Computed values

According to r²SCAN, InCu2Sm2 [P4/mbm] has a states at the Fermi level per eV per atom of its element (Sm 5d) of 1.07, a states at the Fermi level per eV per atom of its element (Cu 3d) of 0.092, a states at the Fermi level per eV per atom of its element (In 5s) of 0.025 and a states at the Fermi level per eV per atom of its element (In 5p) of 0.59. According to GGA-PBEsol, stannite-type copper cadmium tin sulphide (under 3 GPa) has a lowest optical phonon at the zone centre (negative if imaginary) of 53.02 cm⁻¹. At the r²SCAN level, ZnInAsO4F2 [Pna21] shows a computed least direct gap of 3.09 eV. At the SevenNet-l3i5 (machine-learned potential) level, Ga2NiPtCa [I-4m2] (remark: doubtful: it relaxed to a cell whose proportions differ from the given one's by over 8%) shows a lowest optical phonon at the zone centre (negative if imaginary) of 59.35 cm⁻¹. According to r²SCAN + spin-orbit coupling, mobile holes (h⁺) in Bi2MgBa2 [Cmc21] (remark: The undoped crystal's own electrons and holes change the coefficient by 10 μV/K or more up to 10¹⁸ per cm³ at 600 K and up to 10¹⁹ at 900 K, and the second set's often at heavier doping and lower temperature too. Those values hang on the gap, and on giving electrons and holes the same relaxation time. r2SCAN usually makes a gap too narrow. HSE06 gives these bands a gap of 0.47 eV) has a Seebeck coefficient at 900 K (doping 1e+19 per cm³) of 303 μV/K, a Seebeck coefficient at 900 K (doping 1e+20 per cm³) of 206 μV/K and a Seebeck coefficient at 900 K (doping 1e+21 per cm³) of 57 μV/K. According to r²SCAN, the (211) surface plane of PbNi6Y12 [Im-3] has a surface energy of 1.2 J/m². At the r²SCAN level, MoLuO4Cl [P-1] (at 300 kelvin) shows a frequency below which heat is carried in 100 nm grains (50%) of 54 cm-1 and a frequency below which heat is carried in 100 nm grains (90%) of 216 cm-1. At the HSE level, Rh2NiO6 [P-31m] shows a computed band gap of 0.0 eV. At the HSE level, the fluorine-tin pair (F_O–Sn_Ga) in indium gallium zinc oxide [P2/m] (long-range-ordered alloy) shows a binding energy (positive if they attract) (F_O(+1) + Sn_Ga(+1) → F_O–Sn_Ga(+2)) of -0.80 eV and a binding energy (positive if they attract) (F_O(+1) + Sn_Ga(+1) + 2 e⁻ → F_O–Sn_Ga(0)) of -0.29 eV. At the r²SCAN level, ThC [P63/mmc] shows a shear modulus of 62 GPa and a Young's modulus of 163 GPa. At the r²SCAN level, the (010) surface plane of Zn2Ba2PAsO [Cm] (film thickness 8.1 Å) shows a mean distance to the nearest neighbour of 2.287 Å, a distance between the film's outermost nuclei of 6.453 Å and a shortest distance between two atoms of 1.951 Å. According to r²SCAN+rVV10 with HSE06 band edges, a chlorine dopant on an oxygen site (Cl_O) in Hg2GeO4 [Fddd] has a transition level below conduction band (+1/0) of 0.04 eV. At the r²SCAN level, monoclinic Cr3S4 shows a density of 4.03 g/cm³, an energy above competing phases of -11 meV/atom, a cohesive energy of 4.20 eV/atom and a states at Fermi level of 0.19 per eV per atom. Experimentally, it has a density of 4.12 g/cm³ (brezinaite, calculated from X-ray cell). At the r²SCAN+rVV10 level, MoSeTe [P3m1] shows a bulk modulus of 43 GPa. According to r²SCAN+U, elpasolite FeNaK2F6 has a net moment of 0.0 μB per atom. At the r²SCAN level, ZnNi4La2Ge3 [P-4m2] shows a bulk modulus of 118 GPa. According to HSE, interstitial F in L-SbOF [Pnma] has a transition level above valence band (+1/-1) of 1.40 eV and a transition level below conduction band (+1/-1) of 2.78 eV. At the r²SCAN+rVV10 level, PdSrSb2 [Cmcm] shows a resistivity times mean free path along worst axis of 46.3 ×10⁻¹⁶ Ω m². At the HSE06 + spin-orbit coupling level, electrons in AgP2 [P21/c] shows a highest power factor over relaxation time (with a coefficient of at least 100 microvolt per K, 300 K) of 5.5 ×10¹⁰ W/(m K² s). According to r²SCAN, SnAuNi [Pnma] has a nearest neighbours (Ni–Sn) of 2.59 Å and a nearest neighbours (Ni–Au) of 2.62 Å. According to HSE, the (001) surface of CaIn3Bi2 [C2/c] (4.5 Å film) has a computed band gap of 0.0 eV. According to HSE, ZnDyCsTe3 [Cmcm] has a lattice constant a of 4.426 Å, a lattice constant b of 17.214 Å and a lattice constant c of 11.699 Å. When it is measured, a = 4.384, b = 16.709, c = 11.619 Å (153 K, diffraction, on the paper's own axes). At the r²SCAN+rVV10 level, C18H16AuCl2N2P [P-1] shows an electrons per atom (filled shells, N 2p) of 3.7, a band centre from the valence band top (filled shells, N 2p) of -4.89 eV, an electrons per atom (filled shells, H 1s) of 0.7, a band centre from the valence band top (filled shells, H 1s) of -6.41 eV, an electrons per atom (filled shells, Au 5d) of 9.6 and a band centre from the valence band top (filled shells, Au 5d) of -2.83 eV. At the r²SCAN level, Ba3Ga2Ge4O14 [P321] (at 300 K) shows a lattice thermal conductivity (a) of 3.7 W/(m K), a lattice thermal conductivity (b) of 3.7 W/(m K) and a lattice thermal conductivity (c) of 4.9 W/(m K).